DFT results

1. C12H12ErNaO12 [C2221]: r²SCAN+rVV10 volume 10 Å³/atom
2. Cu3Mn3O8 [#96]: r²SCAN+U volume 10 Å³/atom
3. Ga2In5Sb7 [#119]: PET-OMat-S (machine-learned potential) volume 35 Å³/atom
4. Mn4VFeSi2N2 [I422]: PET-OMat-S (machine-learned potential) volume 10 Å³/atom
5. RbNaIn2Si2 [P4mm]: vdW-DF2 volume 32 Å³/atom
6. Mg3Ge2 [R-3c]: r2SCAN volume 20 Å³/atom
7. CoPt6Si7 [#123]: MACE-MPA-0 (machine-learned potential) (remark: doubtful: it relaxed to a cell whose proportions differ from the given one's by over 8%) volume 14 Å³/atom
8. MgO6PdPt2 [#65]: r2SCAN volume 11 Å³/atom
9. NiSiV [#62]: r2SCAN volume 12 Å³/atom
10. Br3Cd3Sb [#221]: SCAN volume 28 Å³/atom
11. CaPtFeSi2 [I-4m2]: PET-OMat-S (machine-learned potential) volume 16 Å³/atom
12. C4HB3N3 [#166]: r²SCAN+rVV10 volume 8 Å³/atom
13. CO2 [#60]: r²SCAN+D4 volume 14 Å³/atom; vs experiment: CO2 (Pa-3): volume 14.82 Å³/atom (150 K, diffraction)
14. Al4CO4 [Cmc21], -1% uniaxial strain along [010]: r²SCAN+D3(BJ)-ATM volume 12 Å³/atom; vs experiment: unstrained Al4CO4 (Cmc21): volume 12.46 Å³/atom (diffraction)
15. BaNb4O6 [#123]: r2SCAN volume 13 Å³/atom
16. As2FeZr [#129]: r2SCAN volume 17 Å³/atom
17. C11H16N4O2S [P-1]: r²SCAN+rVV10 volume 9 Å³/atom
18. Bi2O7Sr2 [#74], under uniaxial strain of -1.6% in the [001] direction: CHGNet 0.3.0 (machine-learned potential) volume 16 Å³/atom
19. Cu3NO3Se [R3c]: PBEsol volume 13 Å³/atom
20. S2Sn [#166], -0.8% equibiaxial strain in (0001): PET-MAD-S 1.6+D3(BJ) (machine-learned potential) volume 23 Å³/atom
21. Ca2NiRuSi2 [#115]: r2SCAN volume 19 Å³/atom
22. Cr2Hf4In5 [#10]: r2SCAN volume 21 Å³/atom
23. Al2CoPt [#123]: BLYP volume 14 Å³/atom
24. B2Co5Sc2W [#127]: r2SCAN volume 12 Å³/atom
25. Cu4S16Ti7 [#160]: r2SCAN volume 18 Å³/atom
26. As2Bi4Te3 [#164]: LDA volume 30 Å³/atom
27. NbO2 [#61]: r2SCAN volume 11 Å³/atom; vs experiment: NbO2 (I41/a): volume 11.69 Å³/atom (diffraction)
28. Ag3O4P [#15], ISPIN = 1: r²SCAN+rVV10 volume 14 Å³/atom; vs experiment: Ag3O4P (P-43n): volume 13.68 Å³/atom (diffraction)
29. RbCu2VS4 [Ama2]: r2SCAN volume 23 Å³/atom; vs experiment: volume 22.71 Å³/atom (293 K, diffraction)
30. F6NbZn [#2]: r²SCAN+U volume 13 Å³/atom
31. 1T-SiTe2, under uniaxial strain of +1.2% in the [1-100] direction: rVV10 volume 29 Å³/atom
32. FrAgF5 [C2/m]: r2SCAN volume 19 Å³/atom